DFT results

r²SCAN+rVV10 with dielectric-dependent hybrid r²SCAN band edges gives the cubic cadmium sulfide (110)/cubic copper(I) bromide (110) heterointerface (remark: not checked against measurements) a valence-band edge of the film above that of the substrate of -0.95 eV and a conduction-band edge of the film above that of the substrate of -1.02 eV. r²SCAN+U and HSE06 predicts that KFe3(SO4)2(OH)6 in R-3m has a band center of the strongest IR absorption of 3557 cm^-1, an intensity of the strongest IR band of 3932 km/mol, a sum of IR intensities of 21616 km/mol and a largest ωLO among the polar modes of 3614 cm^-1. r2SCAN predicts that Zr9Pd11 in I4/m has an avg. Im ε_inter for λ from 800 to 2500 nm of 44. r2SCAN gives PtAu15 in P-6m2 a g(EF) of 0.34 per eV per atom. r²SCAN+rVV10 gives CsHg₂VBr₈ (cesium mercury vanadium bromide) in P1̄ a largest local spin moment inside an integration sphere of 1.79 μB. r2SCAN predicts that Sc5Pb3 in P63/mcm has an average volume per atom of 24.3 Å3/atom. As measured, it has a volume of 23.90 Å³/atom (diffraction). r2SCAN predicts that ScCr₂S₄ (scandium chromium sulfide) in Imma has a net magnetization of 1.00 μB/atom. vdW-DF2 gives In₂GaAs₂Sb in I4̄m2 (remark: doubtful: it includes the strain energy of another functional's geometry) a ΔHf of -0.11 eV atom⁻¹.